According to r2SCAN+U ΔSCF, scaled to measurement, LaYI2Cl4 in C2 has an estimated energy of the first Ce³⁺ 4f–5d absorption band of 3.44 eV.
At the PBEsol ΔSCF, scaled to measurement level, CaMgPO3N in Pnma, orthorhombic shows an estimated energy of the first Ce³⁺ 4f–5d absorption band of 3.51 eV.